DFT results

Calculations on chalcopyrite GeMgP2 with r2SCAN yield a mass density of 2.99 g/cm^3, an energy relative to competing phases of 4 meV/atom and an energy of cohesion of 3.49 eV/atom. Measurements on GeMgP2 (sphalerite, F-43m) find a density of 2.92 g/cm³ (298 K, X-ray).

Calculations on Li2La2Si3 (Cmcm) with r2SCAN yield a mean Bader basin volume V_Bader of Li of 3.6 Å3, a mean Bader basin volume V_Bader of La of 23.9 Å3 and a mean Bader basin volume V_Bader of Si of 30.9 Å3.

With HSE06+BSE, we obtain for GeLiO5Ta (C2/c) a binding energy of the first direct exciton of 0.788 eV, a lowest bright exciton energy of 4.500 eV and a n at 589 nm including e–h interaction of 2.033.

Calculations on O3SrZr (Pnma) with r2SCANh yield an enthalpy of formation of -3.6 eV/atom. When O3SrZr (Pnma) is measured, the formation enthalpy is -1767.3 kJ/mol, or -3.6634 eV/atom (298 K).

With r2SCAN, we obtain for CoH6Mg2 (P42/mnm) a total magnetic moment per atom of 0.1 μ_B/atom.

Calculations on Ca3Mn2Cu2As4 (P-3m1) with r2SCAN yield a principal EFG component V_zz at the Mn site of -0.91 ×10²¹ V/m², an electric field gradient asymmetry η at the manganese nucleus of 0.00, a magnitude of e²qQ/h at the Mn site of 7.25 MHz, a Mn NQR frequency ν_NQR (highest line) of 2.17 MHz, a principal EFG component V_zz at the Cu site of 9.22 ×10²¹ V/m² and an electric field gradient asymmetry η at the copper nucleus of 0.00.

With r2SCAN, we obtain for HfRhRuSc (F-43m) an electronic density of states at the Fermi level N(E_F) of 0.26 per eV per atom.

Calculations on Li5MgPd3GeSb2 (Imm2) with r2SCAN+rVV10 yield an enthalpy of formation of -0.6 eV/atom.

With r2SCAN+rVV10 with HSE06 band edges, we obtain for the SnO2 (110)/ScAlCO (01-12) heterojunction a VBM of SnO2 relative to ScAlCO of -2.96 eV and a CBM of SnO2 relative to ScAlCO of -1.27 eV.

With r2SCAN+rVV10, we obtain for the SnO (001)/Bi4Si3O12 (100) interface a shortest nearest-neighbor distance across the interface of 2.03 angstrom.

With r2SCAN, we obtain for HP-KB3O5 (C2/c) an enthalpy of formation of -2.6 eV/atom. As measured, K2B6O10 (phase not stated) has a formation enthalpy of -1107.4 kcal/mol, or -2.6679 eV/atom (polycrystal, 298 K, solution calorimetry).

With PBEsol+DMFT, we obtain for D022-Mn3Ga (I4/mmm) (-1% uniaxial strain along [001]) a theoretical electronic band gap of 0.0 eV. As measured, unstrained Mn3Ga (tetragonal DO22, I4/mmm) has a band gap of 0 eV (a metal, no gap).

Calculations on As2Pd3Pt (Cmc21) with r2SCAN yield an intensity reflection coefficient at 450 nm of 54 %, an intensity reflection coefficient at 550 nm of 55 %, an intensity reflection coefficient at 633 nm of 57 % and an intensity reflection coefficient at 650 nm of 58 %.

Calculations on Ba2IrO4 (I4/mmm) (+2% biaxial strain in (001), no Poisson relaxation) with PET-OMat-S (machine-learned potential) yield a strain energy E_s of 9.657 meV/atom and a mean biaxial stress (tension positive) of 4.499 GPa.

Calculations on hcp Sc with r2SCAN yield a G (polycrystalline average) of 37.2 GPa, an isotropic Young's modulus of 91.6 GPa, an isotropic transverse contraction ratio of 0.233, a C11 of 109 GPa, a C12 of 43.4 GPa and a C13 of 21.4 GPa. When it is measured, the shear modulus is 29.1 GPa (CRC handbook value), the Young's modulus is 75.5 GPa (hcp), the Poisson's ratio is 0.279 (hcp, α, 298 K), the C11 is 98.1 GPa (α, close-packed hexagonal, single crystal, 300 K), the C12 is 44.8 GPa (single crystal, 300 K) and the C13 is 29.4 GPa (295 K, measured values compiled by Hearmon).

With r2SCAN, we obtain for the (111) surface of Ta2Ga3Al3 (P-4m2) a work function φ of 4.3 eV.